Simulation summary

- tetragonal Sr4GaSb4 in P42/nmc, no. 137: r2SCAN+rVV10 energy above the hull (EAH) 44 meV atom⁻¹, atomisation energy per atom 3.49 eV/atom, electronic DOS g(E_F) 0.47 per eV per atom, band-structure Sommerfeld coefficient γ_band 9.99 mJ/(mol K²), volumetric mass density 4.86 g/cm³, spin-orbit-corrected formation energy per atom -1.049 eV/atom
- monoclinic Sr2CuGa in P21/m, no. 11: r²SCAN energy above the hull (EAH) 37 meV atom⁻¹, atomisation energy per atom 2.84 eV/atom, electronic DOS g(E_F) 0.50 per eV per atom, band-structure Sommerfeld coefficient γ_band 4.72 mJ/(mol K²), volumetric mass density 4.32 g/cm³
- orthorhombic Zr2Co2Al in Immm, no. 71: PBEsol+DMFT electronic specific heat coefficient C_el/T 13.515 mJ/(mol K²)
- orthorhombic Ti5Sb in Cmmm, no. 65: r²SCAN energy above the hull (EAH) 29 meV atom⁻¹, atomisation energy per atom 4.59 eV/atom, electronic DOS g(E_F) 0.89 per eV per atom, band-structure Sommerfeld coefficient γ_band 12.60 mJ/(mol K²), volumetric mass density 5.61 g/cm³, spin-orbit-corrected formation energy per atom -0.265 eV/atom
- orthorhombic Ag6SnSb in Pmm2, no. 25: r²SCAN energy above the hull (EAH) 36 meV atom⁻¹, atomisation energy per atom 2.85 eV/atom, electronic DOS g(E_F) 0.22 per eV per atom, band-structure Sommerfeld coefficient γ_band 4.08 mJ/(mol K²), volumetric mass density 9.63 g/cm³, spin-orbit-corrected formation energy per atom 0.033 eV/atom
- Pd2PtGe2 in Cmc21, (100) surface, 3.8 Å film: PBEsol+DMFT electronic specific heat coefficient C_el/T 5.220 mJ/(mol K²)
- NiB in Cmcm: PBEsol+DMFT electronic specific heat coefficient C_el/T 1.442 mJ/(mol K²)
- hexagonal BaPd4B in P6/mmm, no. 191: r²SCAN energy above the hull (EAH) 12 meV atom⁻¹, atomisation energy per atom 4.62 eV/atom, electronic DOS g(E_F) 0.26 per eV per atom, band-structure Sommerfeld coefficient γ_band 3.60 mJ/(mol K²), volumetric mass density 9.17 g/cm³
- tetragonal AgHg2AlTe4 in I-42m, no. 121: r2SCAN+rVV10 Cv (T = 50 K) 106.4 J/(mol K), Cv (T = 100 K) 156.0 J/(mol K), Cv (T = 200 K) 184.8 J/(mol K), Cv (T = 298 K) 192.0 J/(mol K), Cv (T = 600 K) 197.6 J/(mol K), Cv (T = 1000 K) 199.2 J/(mol K)
- amorphous Sb58Ge5S37: r2SCAN+rVV10 (remark: a learned potential made the glass) phonon entropy S_ph (T = 300 K) 4.91 k_B per atom, zero-point energy per atom 27.4 meV atom⁻¹
- tetragonal RhCo2(001) surface in P4/nmm, no. 129, 10.4 Å thick: PBEsol+DMFT electronic specific heat coefficient C_el/T 43.65 mJ/(mol K²)
- tetragonal Hf2CoZn in P4/mmm, no. 123: r²SCAN energy above the hull (EAH) 56 meV atom⁻¹, atomisation energy per atom 5.00 eV/atom, electronic DOS g(E_F) 0.76 per eV per atom, band-structure Sommerfeld coefficient γ_band 7.16 mJ/(mol K²), volumetric mass density 11.86 g/cm³, spin-orbit-corrected formation energy per atom -0.277 eV/atom
- tetragonal Hf4TiN4 in I4/m, no. 87: r²SCAN energy above the hull (EAH) 53 meV atom⁻¹, atomisation energy per atom 7.19 eV/atom, electronic DOS g(E_F) 0.40 per eV per atom, band-structure Sommerfeld coefficient γ_band 8.55 mJ/(mol K²), volumetric mass density 12.13 g/cm³, spin-orbit-corrected formation energy per atom -1.709 eV/atom
- monoclinic FeInHf2O6 in P21/c, no. 14: PET-OMat, harmonic, at constant volume, on a structure that the potential relaxed and DFT didn't lattice specific heat C_v at 298 K (harmonic phonons, ML potential) 199 J/(mol K)
- alpha-B6O: r2SCAN, harmonic, at constant volume harmonic heat capacity C_V at 298 K (r2SCAN) 70.7 J/(mol K) [measured: B0.857143O0.142857 (alloy, R-3m): heat capacity = 10.24 J/(mol K) (298.15 K, calorimetric data of Tsagareishvili et al.)]
- Ce2Ru2Pb in Cmmm: r²SCAN energy above the hull (EAH) 22 meV atom⁻¹, atomisation energy per atom 5.17 eV/atom, electronic DOS g(E_F) 0.70 per eV per atom, band-structure Sommerfeld coefficient γ_band 8.30 mJ/(mol K²), volumetric mass density 10.19 g/cm³, spin-orbit-corrected formation energy per atom -0.502 eV/atom
- tetragonal Ni4Mg2In5Sn in P-42m, no. 111: PBEsol+DMFT electronic specific heat coefficient C_el/T 13.40 mJ/(mol K²)
- orthorhombic Y2MoO5 in Pnma, no. 62: r2SCAN+U vib. entropy (50 K) 4.8 J/(mol K), vib. entropy (100 K) 27.2 J/(mol K), vib. entropy (200 K) 87.2 J/(mol K), vib. entropy (298 K) 142.4 J/(mol K), vib. entropy (600 K) 264.0 J/(mol K), vib. entropy (1000 K) 361.6 J/(mol K)
- BaHgGe2O6 in P-1: PET-MAD, harmonic, on a structure that the potential relaxed and DFT didn't upper-to-lower edge frequency ratio of the lowest phonon band gap (machine-learning potential, 1 if no gap) 1.02, MLIP zero-point energy E_ZPE 63.8 meV atom⁻¹, S_vib (298 K, MLIP) 241 J/(mol K)
- tetragonal Ca2IrIn8 in P4/mmm, no. 123: r²SCAN energy above the hull (EAH) 14 meV atom⁻¹, atomisation energy per atom 3.19 eV/atom, electronic DOS g(E_F) 0.37 per eV per atom, band-structure Sommerfeld coefficient γ_band 9.5 mJ/(mol K²), volumetric mass density 7.44 g/cm³, spin-orbit-corrected formation energy per atom -0.415 eV/atom
- VAl2W3 in P4/mmm: PBEsol+DMFT electronic specific heat coefficient C_el/T 10.434 mJ/(mol K²)
- monoclinic Mn3Pd2Te8 in C2/m, no. 12: r2SCAN+rVV10 energy above the hull (EAH) 95 meV atom⁻¹, atomisation energy per atom 3.36 eV/atom, electronic DOS g(E_F) 0.50 per eV per atom, band-structure Sommerfeld coefficient γ_band 15.3 mJ/(mol K²), volumetric mass density 6.99 g/cm³, spin-orbit-corrected formation energy per atom -0.336 eV/atom
- orthorhombic MgCr2B6 in Immm, no. 71: r²SCAN atomisation energy per atom 5.33 eV/atom, electronic DOS g(E_F) 0.37 per eV per atom, band-structure Sommerfeld coefficient γ_band 7.74 mJ/(mol K²), volumetric mass density 3.99 g/cm³
- monoclinic CoIrPt2Cu2 in C2/m, no. 12, 1/1 SL: PBEsol+DMFT electronic specific heat coefficient C_el/T 62.76 mJ/(mol K²)